DFT results

| crystal | space group | system | method | volume [Å³ per atom] | observed |
|---|---|---|---|---|---|
| cubic RuNbLiSi | F-43m, cubic | - | PBEsol | 13.4 | - |
| delta-UO3 | - | - | HSE06 | 17.3 | volume 17.82 Å³/atom (diffraction) |
| orthorhombic PtZnMgO4 | Imma, orthorhombic | - | SevenNet-l3i5 (machine-learned potential) | 11.5 | - |
| tetragonal Sn2Mn3Li3 | P4mm, tetragonal | - | r2SCAN | 17.1 | - |
| CsAcF4 | P4/mmm | +3% uniaxial strain along [001] | PBEsol | 20.9 | - |
| hexagonal ordered Cs2KSb0.5P0.5 | P-6m2, hexagonal | -1% uniaxial strain along [0001] | PBEsol | 44.1 | - |
| CuZn2AlS4 | I-42m | - | r2SCAN | 19.0 | - |
| Li2InGaSe4 | I-4 | at 6 GPa | r2SCAN | 21.9 | - |